Ca2CdAs2 [Cmc21]
functional: r2SCAN+rVV10
κL along the highest-κ direction at room temperature (r2SCAN, BTE): 2.65 W/(m K)

stannite Cu2CdSiTe4 [I-42m]
functional: r2SCAN+rVV10
κL along the highest-κ direction at room temperature (r2SCAN, BTE): 5.43 W/(m K)

Sr2LaAlO5 [P21/c], temperature: 300
functional: r²SCAN
κL along the highest-κ direction at room temperature (r2SCAN, BTE): 2.31 W/(m K)
lattice contribution to the thermal conductivity at room temperature (directional average, single isotope per element, r2SCAN + BTE): 2.00 W/(m K)
τ_4ph⁻¹/τ_tot⁻¹ for heat-carrying modes (r2SCAN-BTE, T = 300 K): 9.6 %
r2SCAN BTE mean free path Λ50 at 50% thermal conductivity accumulation at room temperature: 18.0 nm
lattice contribution to the thermal conductivity along a at room temperature (Boltzmann transport, r2SCAN functional): 1.79 W/(m K)
κ_lat,b (300 K, BTE, r2SCAN): 1.91 W/(m K)

K2GeSi6O15 [P-1], temperature: 300
functional: r²SCAN
κL along the highest-κ direction at room temperature (r2SCAN, BTE): 2.56 W/(m K)
lattice contribution to the thermal conductivity at room temperature (directional average, single isotope per element, r2SCAN + BTE): 2.21 W/(m K)
τ_4ph⁻¹/τ_tot⁻¹ for heat-carrying modes (r2SCAN-BTE, T = 300 K): 17.0 %
r2SCAN BTE mean free path Λ50 at 50% thermal conductivity accumulation at room temperature: 2.5 nm
lattice contribution to the thermal conductivity along a at room temperature (Boltzmann transport, r2SCAN functional): 2.51 W/(m K)
κ_lat,b (300 K, BTE, r2SCAN): 2.06 W/(m K)

SrBe3O4 (strontium beryllium oxide) [P-62c], temperature: 300
functional: r²SCAN
κL along the highest-κ direction at room temperature (r2SCAN, BTE): 9.30 W/(m K)
lattice contribution to the thermal conductivity at room temperature (directional average, single isotope per element, r2SCAN + BTE): 9.20 W/(m K)
τ_4ph⁻¹/τ_tot⁻¹ for heat-carrying modes (r2SCAN-BTE, T = 300 K): 7.0 %
r2SCAN BTE mean free path Λ50 at 50% thermal conductivity accumulation at room temperature: 10.1 nm
lattice contribution to the thermal conductivity along a at room temperature (Boltzmann transport, r2SCAN functional): 9.30 W/(m K)
κ_lat,b (300 K, BTE, r2SCAN): 9.30 W/(m K)

Zn8TeSe7 [F-43m]
functional: r²SCAN
κL along the highest-κ direction at room temperature (r2SCAN, BTE): 13.54 W/(m K)
lattice contribution to the thermal conductivity at room temperature (directional average, single isotope per element, r2SCAN + BTE): 14.22 W/(m K)
τ_4ph⁻¹/τ_tot⁻¹ for heat-carrying modes (r2SCAN-BTE, T = 300 K): 14.7 %
r2SCAN BTE mean free path Λ50 at 50% thermal conductivity accumulation at room temperature: 149.0 nm
lattice contribution to the thermal conductivity along a at room temperature (Boltzmann transport, r2SCAN functional): 13.54 W/(m K)
κ_lat,b (300 K, BTE, r2SCAN): 13.54 W/(m K)

CuPt-ordered In0.5Ga0.5As, temperature: 300
functional: r2SCAN+rVV10
κL along the highest-κ direction at room temperature (r2SCAN, BTE): 20.44 W/(m K)
lattice contribution to the thermal conductivity at room temperature (directional average, single isotope per element, r2SCAN + BTE): 19.62 W/(m K)
τ_4ph⁻¹/τ_tot⁻¹ for heat-carrying modes (r2SCAN-BTE, T = 300 K): 13.4 %
r2SCAN BTE mean free path Λ50 at 50% thermal conductivity accumulation at room temperature: 161.1 nm
lattice contribution to the thermal conductivity along a at room temperature (Boltzmann transport, r2SCAN functional): 20.44 W/(m K)
κ_lat,b (300 K, BTE, r2SCAN): 20.44 W/(m K)
measured: In0.5Ga0.5As (alloy, F-43m): thermal conductivity = 0.05 W/(cm K) (polycrystal, lattice part, minimum of the alloy series)

InSiS3 [P-31m]
functional: r2SCAN+rVV10
κL along the highest-κ direction at room temperature (r2SCAN, BTE): 6.88 W/(m K)

La3Sb5O12 [I-43m], temperature: 300, grain: 20
functional: r²SCAN
κL along the highest-κ direction at room temperature (r2SCAN, BTE): 1.69 W/(m K)
lattice contribution to the thermal conductivity at room temperature (directional average, single isotope per element, r2SCAN + BTE): 1.69 W/(m K)
τ_4ph⁻¹/τ_tot⁻¹ for heat-carrying modes (r2SCAN-BTE, T = 300 K): 9.0 %
r2SCAN BTE mean free path Λ50 at 50% thermal conductivity accumulation at room temperature: 49.9 nm
lattice contribution to the thermal conductivity along a at room temperature (Boltzmann transport, r2SCAN functional): 1.69 W/(m K)
κ_lat,b (300 K, BTE, r2SCAN): 1.69 W/(m K)

zinc-blende ZnS [F-43m]
functional: r²SCAN
κL along the highest-κ direction at room temperature (r2SCAN, BTE): 36.18 W/(m K)

cadmium hafnate [R-3], temperature: 300
functional: r²SCAN
κL along the highest-κ direction at room temperature (r2SCAN, BTE): 7.57 W/(m K)
lattice contribution to the thermal conductivity at room temperature (directional average, single isotope per element, r2SCAN + BTE): 7.03 W/(m K)
τ_4ph⁻¹/τ_tot⁻¹ for heat-carrying modes (r2SCAN-BTE, T = 300 K): 7.9 %
r2SCAN BTE mean free path Λ50 at 50% thermal conductivity accumulation at room temperature: 75.6 nm
lattice contribution to the thermal conductivity along a at room temperature (Boltzmann transport, r2SCAN functional): 7.57 W/(m K)
κ_lat,b (300 K, BTE, r2SCAN): 7.57 W/(m K)

wurtzite GaN [P63mc]
functional: r²SCAN
κL along the highest-κ direction at room temperature (r2SCAN, BTE): 231.60 W/(m K)

terbium sesquitelluride [Fddd]
functional: r²SCAN
κL along the highest-κ direction at room temperature (r2SCAN, BTE): 2.30 W/(m K)

rocksalt calcium monoselenide [Fm-3m], temperature: 300
functional: r²SCAN
κL along the highest-κ direction at room temperature (r2SCAN, BTE): 16.30 W/(m K)
lattice contribution to the thermal conductivity at room temperature (directional average, single isotope per element, r2SCAN + BTE): 18.01 W/(m K)
τ_4ph⁻¹/τ_tot⁻¹ for heat-carrying modes (r2SCAN-BTE, T = 300 K): 13.4 %
r2SCAN BTE mean free path Λ50 at 50% thermal conductivity accumulation at room temperature: 36.9 nm
lattice contribution to the thermal conductivity along a at room temperature (Boltzmann transport, r2SCAN functional): 16.30 W/(m K)
κ_lat,b (300 K, BTE, r2SCAN): 16.30 W/(m K)

AgCd2AlSe4 [I-42m]
functional: r2SCAN+rVV10
κL along the highest-κ direction at room temperature (r2SCAN, BTE): 1.67 W/(m K)

Tl2ThTe3 (thallium thorium telluride) [C2/m]
functional: r2SCAN+rVV10
κL along the highest-κ direction at room temperature (r2SCAN, BTE): 0.87 W/(m K)
increase in lattice thermal conductivity on isotopic purification at room temperature (dispersion-corrected r2SCAN): 0.2 %

Lu2(CN2)3 [R-3c]
functional: r²SCAN
κL along the highest-κ direction at room temperature (r2SCAN, BTE): 4.68 W/(m K)

PbSn2TeSe2 [Pnma], temperature: 300
functional: r2SCAN+rVV10
κL along the highest-κ direction at room temperature (r2SCAN, BTE): 1.23 W/(m K)
lattice contribution to the thermal conductivity at room temperature (directional average, single isotope per element, r2SCAN + BTE): 0.80 W/(m K)
τ_4ph⁻¹/τ_tot⁻¹ for heat-carrying modes (r2SCAN-BTE, T = 300 K): 11.3 %
r2SCAN BTE mean free path Λ50 at 50% thermal conductivity accumulation at room temperature: 14.3 nm
lattice contribution to the thermal conductivity along a at room temperature (Boltzmann transport, r2SCAN functional): 0.47 W/(m K)
κ_lat,b (300 K, BTE, r2SCAN): 1.23 W/(m K)

AgSbTeO6 [P-31c]
functional: r²SCAN
κL along the highest-κ direction at room temperature (r2SCAN, BTE): 5.67 W/(m K)

MgAl2Te4 [Amm2], temperature: 300
functional: r2SCAN+rVV10
κL along the highest-κ direction at room temperature (r2SCAN, BTE): 9.49 W/(m K)
lattice contribution to the thermal conductivity at room temperature (directional average, single isotope per element, r2SCAN + BTE): 6.12 W/(m K)
τ_4ph⁻¹/τ_tot⁻¹ for heat-carrying modes (r2SCAN-BTE, T = 300 K): 14.0 %
r2SCAN BTE mean free path Λ50 at 50% thermal conductivity accumulation at room temperature: 37.3 nm
lattice contribution to the thermal conductivity along a at room temperature (Boltzmann transport, r2SCAN functional): 9.49 W/(m K)
κ_lat,b (300 K, BTE, r2SCAN): 5.57 W/(m K)

CsMgAlF6 (cesium magnesium aluminum fluoride) [Imma]
functional: r2SCAN+rVV10
κL along the highest-κ direction at room temperature (r2SCAN, BTE): 3.08 W/(m K)

SrCa3O4 [Pm-3m]
functional: r²SCAN
κL along the highest-κ direction at room temperature (r2SCAN, BTE): 11.02 W/(m K)

Ca2LaTaO6 [P-1], temperature: 300
functional: r²SCAN
κL along the highest-κ direction at room temperature (r2SCAN, BTE): 2.55 W/(m K)
lattice contribution to the thermal conductivity at room temperature (directional average, single isotope per element, r2SCAN + BTE): 2.41 W/(m K)
τ_4ph⁻¹/τ_tot⁻¹ for heat-carrying modes (r2SCAN-BTE, T = 300 K): 15.6 %
r2SCAN BTE mean free path Λ50 at 50% thermal conductivity accumulation at room temperature: 33.5 nm
lattice contribution to the thermal conductivity along a at room temperature (Boltzmann transport, r2SCAN functional): 2.43 W/(m K)
κ_lat,b (300 K, BTE, r2SCAN): 2.28 W/(m K)

trisilicon tetranitride [P63/m], temperature: 300
functional: r²SCAN
κL along the highest-κ direction at room temperature (r2SCAN, BTE): 263.98 W/(m K)
lattice contribution to the thermal conductivity at room temperature (directional average, single isotope per element, r2SCAN + BTE): 129.02 W/(m K)
τ_4ph⁻¹/τ_tot⁻¹ for heat-carrying modes (r2SCAN-BTE, T = 300 K): 1.8 %
r2SCAN BTE mean free path Λ50 at 50% thermal conductivity accumulation at room temperature: 231.5 nm
lattice contribution to the thermal conductivity along a at room temperature (Boltzmann transport, r2SCAN functional): 51.31 W/(m K)
κ_lat,b (300 K, BTE, r2SCAN): 51.31 W/(m K)
measured: Si3N4 (P63): thermal conductivity = 69 W/(m K) (in the basal plane, 300 K, thermoreflectance microscopy)

scheelite-type yttrium orthoarsenate
functional: r²SCAN
κL along the highest-κ direction at room temperature (r2SCAN, BTE): 13.02 W/(m K)
r2SCAN-calculated κph/CLTE at room temperature: 1.70 MW/m

corundum-type Mg4Nb2O9
functional: r²SCAN
κL along the highest-κ direction at room temperature (r2SCAN, BTE): 7.99 W/(m K)